Bi$_{2}$Sr$_{4}$O$_{9}$ (space group P2$_{1}$/c), vacant O site, 4e (0.09, 0.21, 0.55) by r2SCAN with HSE06 band edges => N$_{unpaired}$ (q = +2) 0.00, N$_{unpaired}$ (q = +1) 1
GaCdON (space group Pca2$_{1}$) by r²SCAN => lattice dilation term of the bandgap temperature coefficient at 300 K -0.06 meV/K, band gap shift due to zero-point lattice expansion -21 meV, thermal expansion (TE) correction to the static-lattice bandgap at 300 K -31 meV
Ga4P3N (space group Amm2), (111) surface by r2SCAN+rVV10 => specific surface energy 1.01 J m⁻²
TiKPSe$_{5}$ (space group C2/m) by r2SCAN+SOC (remark: The undoped crystal's own electrons and holes change the coefficient by 10 μV/K or more up to 10¹⁹ per cm³ at 900 K, and the second set's often at heavier doping and lower temperature too. Those values hang on the gap, and on giving electrons and holes the same relaxation time. r2SCAN usually makes a gap too narrow. HSE06 gives these bands a gap of 1.63 eV) => intrinsic Seebeck coefficient along the direction of highest electrical conductivity at 600 K -627 μV/K, intrinsic Seebeck coefficient along the direction of highest electrical conductivity at 900 K -418 μV/K, 600 K undoped thermopower along the axis of second-highest σ 988 μV/K, 900 K undoped thermopower along the axis of second-highest σ 686 μV/K, intrinsic S at T = 600 K along the principal axis with the smallest σ -49 μV/K, intrinsic S at T = 900 K along the principal axis with the smallest σ 191 μV/K
CaRhGa4 (space group Cmcm) by r²SCAN => avg. Bader charge (Ca) 1.35 e, avg. Bader charge (Rh) -1.14 e, avg. Bader charge (Ga) -0.05 e
Mg2HgZnS4 (space group P-4m2) by BEEF-vdW => lowest optical-branch frequency at the BZ center (negative for an imaginary mode) 32.93 cm^-1
C26H26O8 (space group P-1) by r2SCAN+rVV10 => electron effective mass m$_{e}$* along the a direction 2.0 m₀, electron m* at 4° relative to [01$\bar{1}$] 43 m₀
InS (space group R-3m), +1.5% shear strain between [11-20] and [0001] by rVV10 => lowest optical-branch frequency at the BZ center (negative for an imaginary mode) 44.71 cm^-1
Ir$_{3}$Rb$_{2}$O$_{8}$ (space group C2/m) by r²SCAN => net magnetization 0.00 μ_B/atom
HfO2 (space group Pca21), In on Hf's site by r²SCAN => metastable (2-/1-) double acceptor level above the valence band 5.18 eV
HgAg$_{2}$GeO$_{4}$ (space group Fmm2) by r²SCAN => silver electric field gradient (V$_{zz}$) 6.96 ×10²¹ V/m², η of the EFG at Ag 0.93, germanium electric field gradient (V$_{zz}$) 3.71 ×10²¹ V/m², η of the EFG at Ge 0.97, unsigned quadrupole coupling constant (QCC) of Ge 17.6 MHz, maximum germanium nuclear quadrupole resonance (NQR) frequency 2.69 MHz
Pd$_{2}$SrAs$_{2}$ (space group I4/mmm) by r²SCAN => intraband plasma frequency 3.78 eV, r.m.s. Fermi speed 5.38 ×10⁵ m/s, bulk resistivity × electron mean free path 20.8 ×10⁻¹⁶ Ω m², lowest plasma frequency ω$_{p}$ 2.29 eV, maximum Drude plasma frequency 4.34 eV, product of resistivity and electron mean free path along the most favourable axis 16.2 ×10⁻¹⁶ Ω m²
alpha-quartz SiO$_{2}$ (space group P3$_{2}$21), N at the O position next to C at the Si position by PBE0 (remark: the host may rearrange around C_Si–N_O(+1)) => (0/1+) donor level above the valence band 2.54 eV
GaFeO$_{3}$ (space group P6$_{3}$/mmc), ↑↓↑↓ spin order by HSE06 => net magnetization 0.00 μ_B/atom [experiment: GaFeO3 (orthorhombic Pc2_1n, Pna21): saturation moment per atom = 0.09 μB (ceramic, 5 K, vibrating sample magnetometry)]
Ga$_{2}$Y$_{2}$GeSi (space group Amm2) by r²SCAN => D(E$_{F}$) 0.29 per eV per atom
1T-NbSe2 (space group P-3m1), (0001) surface, ending in Se over Nb by r2SCAN+rVV10 => outward relaxation of surface Se atoms relative to the slab center 0.01 angstrom
C$_{16}$H$_{16}$CdN$_{6}$O$_{8}$ (space group P$\bar{1}$) by r2SCAN+rVV10 => ΔE$_{f}$ -0.23 eV per atom
ordered Hf$_{0.5}$Ti$_{0.5}$O$_{2}$ (space group P$\bar{1}$), at a temperature of 300 K by r²SCAN => cubic-to-harmonic force ratio in percent at classical thermal displacements 13, four-phonon percentage of the total scattering rate of heat-carrying phonons 4, 100 × κ$_{C}$/(κ$_{P}$ + κ$_{C}$) 8
PtNb$_{2}$Ta$_{2}$ (space group Cm), +1.2% uniaxial deformation along [010] by BEEF-vdW => mean density of states in a window of roughly ±0.2 eV centred on E$_{F}$ 0.840 states/eV per atom, E$_{strain}$ 1.154 meV/atom, longitudinal stress in uniaxial tension (+) or compression (−) 1.802 GPa
AlGaIn3N5 (space group R3m), under biaxial strain of +3% in the (10-10) plane by PET-OMat-S (machine-learned potential) => atomic volume 14.6 Å³/atom
tavorite LiVPO$_{4}$F, at a temperature of 300 K by r2SCAN+U => cubic-to-harmonic force ratio in percent at classical thermal displacements 14, four-phonon percentage of the total scattering rate of heat-carrying phonons 14, 100 × κ$_{C}$/(κ$_{P}$ + κ$_{C}$) 16
CuSb$_{6}$O$_{16}$S$_{2}$ (space group P$\bar{1}$) by r2SCAN+rVV10 => net magnetization 0.00 μ_B/atom
Au$_{4}$SrAs$_{2}$ (space group P4$_{2}$/mnm) by HSE06 => calculated bandgap 0.00 eV
half-Heusler YNiSb (110) with a Fe2P-type Pd$_{2}$Si (10$\bar{1}$0) overlayer by r2SCAN+rVV10 with HSE06 band edges (remark: this method failed a lab check: a barrier's change between two metals on one substrate) => electron injection barrier 0.224 eV, hole injection barrier 0.176 eV
CrZnCsTe$_{3}$ (space group P2$_{1}$/m) by r2SCAN+rVV10 => μ$_{0M}$ 0.18 T
Cd$_{2}$Rb$_{3}$Cl$_{2}$F$_{5}$ (space group I4/mmm) by r²SCAN => conduction-band effective mass 0.50 m₀
Zr$_{4}$MgO$_{9}$ (space group C2/m), electrons as charge carriers by HSE06+SOC => 600 K Seebeck coefficient when doped to 1e+18 carriers per cubic centimeter -668 μV/K, 600 K Seebeck coefficient when doped to 1e+19 carriers per cubic centimeter -469 μV/K, 600 K Seebeck coefficient when doped to 1e+20 carriers per cubic centimeter -272 μV/K, 600 K Seebeck coefficient when doped to 1e+21 carriers per cubic centimeter -77 μV/K
CaIn2TiO6 (space group R3) by r²SCAN => unsigned quadrupole coupling constant (QCC) of Ti 9.40 MHz, maximum titanium nuclear quadrupole resonance (NQR) frequency 2.01 MHz
Al$_{4}$Co$_{5}$Mn (space group R$\bar{3}$m), (0001) slab by r²SCAN => specific surface energy 2.50 J m⁻²
Hf$_{2}$GeN (space group P6$_{3}$/mmc), -1.2% biaxial strain parallel to (0001) by PBEsol => lowest optical-branch frequency at the BZ center (negative for an imaginary mode) 61.96 cm^-1
AuCuRb$_{2}$S$_{2}$ (space group C2/m) by HSE06 => calculated minimum direct energy gap 2.34 eV, calculated band gap including spin-orbit coupling 2.22 eV, calculated smallest direct gap including spin–orbit coupling (SOC) 2.25 eV
AgGaTeS (space group I212121), (110) surface, ending in AgGaTe2 over S, from the bulk band edges by HSE06 => surface ionization energy 5.83 eV